Formula & Symmetry & System & Theory & Remark & Result & experimental value \\
\hline
GdOsIrSi2 & I-4m2 & - & r2SCAN & - & volume 16.7 Å³ per atom & - \\
chalcopyrite Ga2AsP & I-42d & V_As center, Δμ at the growth limit of lowest defect ΔH_f & r2SCAN with HSE06 band edges & further charges may be stable & formation energy with Fermi level at valence band top (charge -3) 7.30 eV & - \\
Mn5Te4 & I4/m & ferromagnetic configuration & PBEsol & doubtful: it relaxed to a cell whose proportions differ from the given one's by over 8% & energy of formation -0.04 eV per atom & - \\
LaCrO3 & Imma & - & r2SCAN+U & - & energy of formation -3.20 eV per atom & LaCrO3 (Pnma): formation enthalpy = -1536 kJ/mol (298.15 K, from solid-state cell emf measured at 875-1175 K) \\
Sc3PtCu2 & P-3m1 & (11-20) surface & r2SCAN & - & surface energy 1.38 J/m² & - \\
Ag3Sb4F24(1 0 0) surface & I-43d & outermost layer 2 F (out of Sb2F4), subsurface 2 F, 2 F, Sb2F2 (out of Sb2F4) and 4 F & r2SCAN & The work function lies outside the usual range, so it may be wrong & work function 9.05 eV & - \\
K2AgMnBr5 & Cmc21 & - & r2SCAN+U+rVV10 & - & mean electron mass 0.42 electron masses & - \\
Na4FeO3 & Cc & - & r2SCAN+U shifted to the HSE06 gap & - & calculated onset above band gap 0.06 eV; onset of direct absorption at 10 per μm 3.87 eV; direct absorption at 589 nm 0.00 per μm; efficiency of an ideal solar cell 0.5 μm thick by direct absorption 9.7 % & - \\
V7Ga & I4/mmm & - & r2SCAN & - & volume 13.7 Å³ per atom & - \\
Sr2MgCu4Si3 & P-4m2 & - & r2SCAN & - & reflectance (450 nm) 43 %; reflectance (550 nm) 48 %; reflectance (633 nm) 57 %; reflectance (650 nm) 58 % & - \\
CaAgZnGe2 & I-4m2 & - & r2SCAN & - & interband ε2 (3 eV) 16; interband ε2 (5 eV) 7.1 & - \\
Ta3Mn2Fe & P4/mmm & - & r2SCAN & - & field gradient Vzz (Mn) -0.22 ×10²¹ V/m²; field gradient's asymmetry (Mn) 0.00; quadrupole coupling size (Mn) 1.79 MHz; highest NQR line (Mn) 0.536 MHz; field gradient Vzz (Fe) -0.37 ×10²¹ V/m²; field gradient's asymmetry (Fe) 0.00 & - \\